Calculated properties

At the r2SCAN level, Ba2PdPtO6 [P-3m1] shows an O 2p orbital occupancy per atom of 5.0 and a normalized first moment of the occupied O 2p projected density of states about the VBM of -3.09 eV. At the r2SCAN+U level, HfCe3O7 [Cmcm] shows a Vzz(Hf) of 29.3 ×10²¹ V/m², a (Vxx − Vyy)/Vzz at the Hf site of 0.01, an abs(CQ) for Hf of 2388 MHz and a Hf NQR frequency ν_NQR (highest line) of 512 MHz. According to r2SCAN+U shifted to the HSE06 gap, Na2NiO3 [Fddd] has a calculated absorption onset relative to the band gap of 0.21 eV, a direct-transition absorption onset at α = 10 × 10⁴ cm⁻¹ of 2.82 eV, an α_direct at λ = 589 nm of 0.00 per μm and an ideal PCE at 0.5 μm absorber thickness (direct transitions only) of 7.6 %. According to r2SCAN, Ca2Ta2C3 [C2/m] has a volume per atom of 15.2 Å3/atom. According to an optimally tuned hybrid with spin-orbit coupling, Ga6Ba5O14 [Cmc21] has a calculated VBM–CBM gap of 5.54 eV. According to r2SCAN, ZnNbTiHf [P4mm] has a volume per atom of 17.8 Å3/atom. At the r2SCAN+U shifted to the HSE06 gap level, PdNiTlF5 [Imma] shows a calculated absorption onset relative to the band gap of 0.29 eV, a direct-transition absorption onset at α = 10 × 10⁴ cm⁻¹ of 5.19 eV, an α_direct at λ = 589 nm of 0.00 per μm and an ideal PCE at 0.5 μm absorber thickness (direct transitions only) of 5.4 %. At the r2SCAN level, Ca2RhPtN [P4/mmm] shows an unscreened intraband plasma energy of 4.44 eV, a lowest of the three principal unscreened plasma energies of 2.81 eV, a lowest plasmon energy of 7.19 eV, a plasmonic quality factor −ε1/ε2 at 633 nm of 0.68, a total solar absorptance of an opaque surface of 38 % and a T_vis of a 10 nm film of 36 %. According to r2SCAN, germanium oxide (GeO2) [C2/m] has a mean high-frequency relative permittivity of 3.827 and a directionally averaged long-wavelength refractive index of 1.956. In the lab, GeO2 (P42/mnm) shows an electronic permittivity of 4.1 (in the basal plane). In the lab, GeO2 (hexagonal, P3121) shows a refractive index of 1.71. At the r2SCAN+rVV10 level, InAgP2Se6 [P-31c] (remark: without LO-TO splitting) shows an ω_max(Γ) of 457 cm-1. At the r2SCAN+rVV10 level, ThLa4P5 [I4/m] shows a density of states at the Fermi energy of 0.22 per eV per atom. At the HSE06 level, cubic antiperovskite K3OI shows a calculated VBM–CBM gap of 2.37 eV.